Laboratory data

Pr3Co11B4 (Ce3Co11B4 type, P6/mmm, 18 atoms per cell, 400 K) | measured | cell volume 225.4 Å³, or 12.52 Å³ per atom
Rb3GaP2 (Pbca, 96 atoms per cell, diffraction) | measured | cell volume 3338 Å³, or 34.77 Å³ per atom
Cs2KSiF7 (K3SiF7 type, P4/mbm, 22 atoms per cell) | measured | cell volume 393.3 Å³, or 17.88 Å³ per atom
Mn3Al2Si3O12 (Ia-3d, 160 atoms per cell, 103 K, diffraction) | measured | cell volume 1563 Å³, or 9.77 Å³ per atom